Calculated properties

Formula & Space group & System & measured & Theory & Remark & Result \\
\hline
orthorhombic Sr5Ge2Sb2 & Cmce, #64 & - & - & r2SCAN+rVV10 & - & magnitude of the Ge spin magnetic moment with spin-orbit coupling 0.16 μ_B \\
hexagonal AgZn5 & P-62m, #189 & - & - & r2SCAN+rVV10 & - & mean atomic volume 14.3 Å^3/atom \\
a-Hf2Si2N2O5 & - & point defect F_{i}, ⟨…⟩ over sites & - & HSE06 & this method failed its lab check in oxides; a learned potential made the glass; the carrier often lies away from the defect & transition level ε(0/−1) measured from the VBM 0.87 eV; transition level ε(0/−1) measured down from the CBM 3.52 eV \\
monoclinic Rb2Zn3O4 & C2/c, #15 & - & - & r2SCAN & - & E_above_hull 0.0 meV per atom; E_coh per atom 3.48 eV/atom; volumetric mass density 5.15 g/cm^3 \\
orthorhombic SrY2O4 & Pnma, #62 & point defect Y_{i} & - & r2SCAN with HSE06 band edges & further charges may be stable & ZPL for capture of a valence-band hole (initial charge state +2) 4.48 eV; structural relaxation energy after a defect of charge +2 captures a hole 0.88 eV; emission peak energy for radiative hole capture in charge state +2 3.60 eV; photoluminescence linewidth at 300 K for recombination of a valence-band hole with the defect in charge state +2 0.59 eV \\
trigonal TlAgSe2 & P-31m, #162 & - & volume = 28.01 Å³/atom (diffraction) & r2SCAN & - & mean atomic volume 28.3 Å^3/atom \\
LiSi2BN4 & I-4 & - & - & HSE06 & - & computed minimum direct energy gap 4.53 eV \\
Ba2LaRh9 & R-3m & - & - & r2SCAN & - & mean atomic volume 18.9 Å^3/atom \\
Sc4CoAu2Ga & R-3m & - & - & PBEsol & - & formation energy from the elements -0.64 eV/atom \\
rhombohedral SrNiCr2O8 & R-3, #148 & - & - & HSE06 & - & computed E_gap 3.63 eV \\
AgGa2Sn & C2/c & - & - & r2SCAN & - & 4d-projected local density of states at the Fermi level per eV per silver atom 0.055; 4s-projected local density of states at the Fermi level per eV per gallium atom 0.089; 4p-projected local density of states at the Fermi level per eV per gallium atom 0.29; 5s-projected local density of states at the Fermi level per eV per tin atom 0.085; 5p-projected local density of states at the Fermi level per eV per tin atom 0.37 \\
tetragonal PdPtZn & I4mm, #107 & - & - & r2SCAN & - & interband ε_2 at 0.5 eV 36; interband ε_2 at 0.75 eV 24; interband ε_2 at 1 eV 19; interband ε_2 at 1.25 eV 19; interband ε_2 at 1.5 eV 18; interband ε_2 at 2 eV 15 \\